Computed values

Task: estimate the CAM-B3LYP result for cubic WAg2O4 (r²SCAN-relaxed geometry).
Answer: calculated electronic band gap 6.5 eV
In experiments on WAg2O4 (Fd-3m), the band gap is 3.21 eV (powder, diffuse reflectance).

Task: estimate the HSE06 result for rhombohedral AlBe2KF8 [R-3m].
Answer: calculated electronic band gap 9.0 eV

Q: What does RS-DDH give for orthorhombic TaSr2NO3 [Immm]?
A: The calculated electronic band gap is 1.8 eV.

Q: What does r2SCAN give for NiAgAl4 [P3m1]?
A: The calculated electronic band gap is 0.0 eV.

Q: What does B1WC give for rhombohedral ZnK4Sb2 [R-3m]?
A: The calculated electronic band gap is 1.7 eV.

Q: What does HSE06 give for PtPd2Au [P4/mmm] (on the lattice of PtPd2Cu)?
A: The calculated electronic band gap is 0.0 eV.

Q: What does HSE06 give for RbInSiO4 [P31c]?
A: The calculated electronic band gap is 4.7 eV.

Q: What does HSE06 give for monoclinic GaBi3S3Te3 [Pm] (in the Bi3SbS3Te3 lattice)?
A: The calculated electronic band gap is 1.0 eV.

Q: What does HSE06 give for the tetragonal GaIn4NAs4(100) surface [I-4] (13.6 Å thin film)?
A: The calculated electronic band gap is 1.2 eV.

Task: estimate the HSE06 result for a disordered solid solution of ScTa0.25Nb0.75O4 [P2/c].
Answer: calculated electronic band gap 5.2 eV

Q: What does HSE06 give for hexagonal Ba4Ge3S9Cl2 [P63] (geometry from r2SCAN plus rVV10 nonlocal correlation)?
A: The calculated electronic band gap is 3.8 eV.
As measured, Ba4Ge3S9Cl2 (P63) has a band gap of 2.91 eV (hexagonal).

Q: What does SCAN give for CaY2Pt3 [P4/mmm]?
A: The calculated electronic band gap is 0.0 eV.

Q: What does PBEsol give for orthorhombic Ni2MnHf2 [Immm]?
A: The calculated electronic band gap is 0.0 eV.

Task: estimate the r2SCAN-L result for monoclinic CaSrO4 [C2].
Answer: calculated electronic band gap 3.0 eV

Task: estimate the HSEsol result for tetragonal Th4N4Br3Cl [I4mm].
Answer: calculated electronic band gap 3.7 eV

Q: What does HSE06 give for Gd3AlO6 [Cmc21]?
A: The calculated electronic band gap is 5.8 eV.